With PBE0, we obtain for Cs₂W₃O₉(TeO₃) (P6₃) a lattice constant a of 7.325 Å and a c-axis lattice parameter of 12.768 Å. Experimentally, it has a = 7.328, c = 12.408 Å (296 K, diffraction).
Calculations on MoReS₄ (P-3m1) with r2SCAN+D3(BJ) yield a lattice constant a of 3.188 Å, a c-axis lattice parameter of 24.23 Å, a density of 6.392 g/cc, a mean distance to the closest neighbouring atom of 2.394 Å, a minimum first-shell distance around Re of 2.377 Å and a first-shell Re bond distance (max.) of 2.395 Å.
With HSE, we obtain for Cd4SSeTe2 (I-42m) a lattice constant a of 6.296 Å, a c-axis lattice parameter of 12.54 Å, a density of 5.449 g/cc, a mean distance to the closest neighbouring atom of 2.656 Å and an average distance from Cd to its 4 nearest neighbors of 2.726 Å.
With r²SCAN, we obtain for Mg₃HgZn₄Te₈ (P3m1) a lattice constant a of 4.443 Å, a c-axis lattice parameter of 29.37 Å, a density of 5.147 g/cc and a mean distance to the closest neighbouring atom of 2.698 Å.